First-principles data

Compound; Space group; System; Theory; Remark; Result; measured
Tm2CdGe2; P4/mbm; -; r2SCAN + spin-orbit coupling; The undoped crystal's own electrons and holes change the coefficient by 10 μV/K or more up to 10²¹ per cm³ at 300 K, up to 10²¹ at 600 K and up to 10²¹ at 900 K, and the second set's often at heavier doping and lower temperature too. Those values, of which some even have their sign reversed, hang on the overlap, and on giving electrons and holes the same relaxation time. r2SCAN can close a real gap. In the DFT code and without spin-orbit coupling, HSE06 gives these bands no gap; "undoped thermopower at 300 K with ∇T along a 6 uV/K; undoped thermopower at 600 K with ∇T along a 16 uV/K; undoped thermopower at 900 K with ∇T along a 26 uV/K; Sc (undoped, 300 K) -10 uV/K; Sc (undoped, 600 K) -15 uV/K; Sc (undoped, 900 K) -19 uV/K"; -
CsDyS2; R-3m; electrons; r2SCAN + spin-orbit coupling; -; "maximum PF/τ at 300 K 11 ×10¹⁰ W/(m K² s); maximum PF/τ at 600 K 31 ×10¹⁰ W/(m K² s); maximum PF/τ at 900 K 55 ×10¹⁰ W/(m K² s)"; -
Tm7P3S6; P-31m; gap: HSE06, wavelength: 589, thickness: 500; r2SCAN+rVV10 with independent particles and HSE06's gap, where absorption reaches 1 per μm; by direct transitions alone, 1.09 eV above the indirect gap; photon energy at which the absorption coefficient reaches 1 μm⁻¹ 2.12 eV; -
AgBi2TeS3; R-3m; -; r2SCAN+rVV10; -; ρλ figure of merit along the worst transport axis 70.4 ×10⁻¹⁶ Ω m²; -
triclinic La2W2O9; -; vanadium replacing W, Wyck. 2i, x/a = 0.34, y/b = 0.35, z/c = 0.8; DD-RSH-CAM; -; "transition level ε(+1/-1) measured from the VBM 2.45 eV; transition level ε(+1/-1) measured down from the CBM 3.15 eV; transition level ε(-1/-2) measured from the VBM 3.15 eV"; -
Zr2IrGa3; Cm; -; r²SCAN; -; "Zr-4d N(EF) per eV per Zr atom 0.93; Ir-5d N(EF) per eV per Ir atom 0.57; Ga-4s N(EF) per eV per Ga atom 0.025; Ga-4p N(EF) per eV per Ga atom 0.19"; -
KHTeOF4; P21; -; r²SCAN; -; "electron effective mass at 21° from [101] 0.90 mₑ; electron effective mass at 3° from [10−1] 0.92 mₑ; me* along b 4.5 mₑ"; -
K2Mn3Cl8; C2/m; -; r2SCAN+U+rVV10; -; "per-axis rms displacement of K atoms from equilibrium at 0 K 0.067 Å; per-axis rms displacement of Mn atoms from equilibrium at 0 K 0.054 Å; per-axis rms displacement of Cl atoms from equilibrium at 0 K 0.063 Å"; -
Ti3O; Cmmm; -; r²SCAN; -; "lightness (L*) 80; CIE 1976 a* coordinate -2; CIE 1976 b* coordinate 2; C* (CIELAB color) 3"; -
Ga2Al3P5; R3m; at 2 GPa; LDA; -; volume per atom 19.5 Å³/atom; -
CuHfF7; P21; -; r2SCAN+rVV10; -; "largest site-resolved magnetic moment 1.26 μB; min(E_non-FM) − EFM -2 meV per magnetic atom"; -
Rb2V4O9; P42/m; -; r2SCAN+U; -; "rubidium electric field gradient (Vzz) 0.78 ×10²¹ V/m²; Rb-site field-gradient asymmetry parameter 0.40; Rb quadrupolar coupling constant CQ (absolute value) 2.53 MHz; highest ν_NQR(Rb) 1.30 MHz; vanadium electric field gradient (Vzz) 7.08 ×10²¹ V/m²; V-site field-gradient asymmetry parameter 0.14"; -
Mg(NH3)2Cl2; C2/m; O replacing Cl; r2SCAN+rVV10 with HSE06 band edges; The perfect crystal gains by a distortion that a defect or a carrier set off in another calculation, so it is probably unstable at 0 K, and these numbers are for the undistorted form; "transition level ε(+1/0) measured from the VBM 1.29 eV; transition level ε(+1/0) measured down from the CBM 5.08 eV; transition level ε(0/-1) measured from the VBM 2.69 eV; transition level ε(0/-1) measured down from the CBM 3.68 eV"; -
NaInSn2Br6; P1; -; r2SCAN+rVV10; -; "minimum Sn–Br interatomic distance 2.68 Å; minimum Na–Br interatomic distance 2.91 Å; minimum In–Br interatomic distance 3.23 Å"; -
LiTlY2Cl8; P2/m; -; HSE06; -; theoretical VBM–CBM gap 4.00 eV; -
BaSr3Sb2O; I4mm; -; r2SCAN + spin-orbit coupling; The undoped crystal's own electrons and holes change the coefficient by 10 μV/K or more up to 10¹⁸ per cm³ at 900 K, and the second set's often at heavier doping and lower temperature too. Those values hang on the gap, and on giving electrons and holes the same relaxation time. r2SCAN usually makes a gap too narrow. HSE06 gives these bands a gap of 1.13 eV; "σa/τ (undoped, 600 K) 0.00063 ×10¹⁸ per Ω m s; σa/τ (undoped, 900 K) 0.022 ×10¹⁸ per Ω m s; undoped electrical conductivity over relaxation time along the c axis at 600 K 7.6e-05 ×10¹⁸ per Ω m s; undoped electrical conductivity over relaxation time along the c axis at 900 K 0.0027 ×10¹⁸ per Ω m s"; -
PbB2Br8; C2/c; -; r2SCAN+rVV10; -; "convex hull distance ΔE_hull 26 meV per atom; cohesive energy per atom 3.17 eV/atom; theoretical density 4.50 g/cm3; formation enthalpy with spin-orbit coupling -0.635 eV/atom"; -
Mg3(TeO3)2Cl2; C2/m; -; HSE06; -; "theoretical lowest direct bandgap 4.82 eV; theoretical SOC-corrected band gap 4.79 eV; theoretical smallest direct gap including spin–orbit coupling (SOC) 4.81 eV"; -
Cs2TeSe4; C2/m; -; r2SCAN+rVV10; -; K0 19 GPa; -
Y4Ir2InGe4; C2/m; -; r²SCAN; -; "minimum Ir–Ge interatomic distance 2.49 Å; minimum In–Ge interatomic distance 2.85 Å; minimum Y–Ge interatomic distance 2.93 Å"; -
CaAgCu2F8; I-4; -; r2SCAN+U; -; "convex hull distance ΔE_hull 109 meV per atom; theoretical density 4.62 g/cm3"; -
face-centered cubic Rh; -; -; PBE0; -; volume per atom 13.5 Å³/atom; volume 13.75 Å³/atom (diffraction)
Fe2RhPd; P4/mmm; -; r²SCAN; -; total magnetic moment per atom 1.98 μB per atom; -
a-GeTe (atomic ratio Ge:Te = 31:69); -; -; r2SCAN+rVV10; "a learned potential made the glass; its conductivities tend to be high"; "minimum thermal conductivity at 300 K (Cahill-Pohl model) 0.25 W/m·K; Cahill–Pohl κ_min(T → ∞) 0.25 W/m·K; longitudinal elastic wave speed 2.24 km/s; shear wave velocity 1.23 km/s"; -
HgCdTe2; R3m; electrons; HSE06 + spin-orbit coupling; -; "Seebeck coefficient at 300 K and a carrier concentration of 1e+18 cm⁻³ -111 uV/K; Seebeck coefficient at 300 K and a carrier concentration of 1e+19 cm⁻³ -39 uV/K"; -
Li2CuSb; F-43m; -; r²SCAN; -; total (electronic + ionic) dielectric constant 22.1; -
rutile SnO2; P42/mnm; uniaxial strain ∥ [110]: -1.5%; PBEsol; -; "E_strained − E_unstrained 3.123 meV per atom; axial stress under uniaxial loading (tensile positive) -5.130 GPa"; -
Pnma Pd3B(001) on Pna21 CdP2(100); -; -; r2SCAN+rVV10; -; "shortest film–substrate distance 2.32 Å; interface dipole Δ 0.86 eV"; -
HfSnS3; Pnma; Sn-on-S antisite defect, 4c lattice site at (0.17, 0.25, 0.49) in reduced coordinates; r2SCAN+rVV10 with HSE06 band edges; further charges may be stable; "ZPL (h⁺ capture at q = +1) 0.85 eV; lattice relaxation energy for hole capture by the +1 charge state 0.44 eV; average phonon energy for hole capture in charge state +1 20 meV; Huang–Rhys factor (lower bound) for hole capture in the +1 charge state 22.4; classical barrier for nonradiative hole capture in charge state +1 0.09 eV; emission maximum assuming radiative hole capture by a center of charge +1 0.40 eV"; -
AgNiInF6; P-31c; -; r2SCAN+U; -; volume per atom 14.5 Å³/atom; -
Ni2Pd3O8; R-3m; temperature: 300; Boltzmann equation in r2SCAN+U; without scattering by spins; "κl,avg at T = 300 K from r²SCAN+U 14.5 W/m·K; lowest directional κL at 300 K (r2SCAN+U, phonon BTE) 6.52 W/m·K; κ_lat anisotropy ratio (max/min) at 300 K from BTE calculations using r2SCAN with a Hubbard U correction 2.85"; -
Sr3Ag3Zn8; C2/m; Al replacing Zn (5-fold site), site fraction 1/16; r2SCAN+D4; doubtful: it includes the strain energy of another functional's geometry; substitution energy E_sub -0.06 eV; -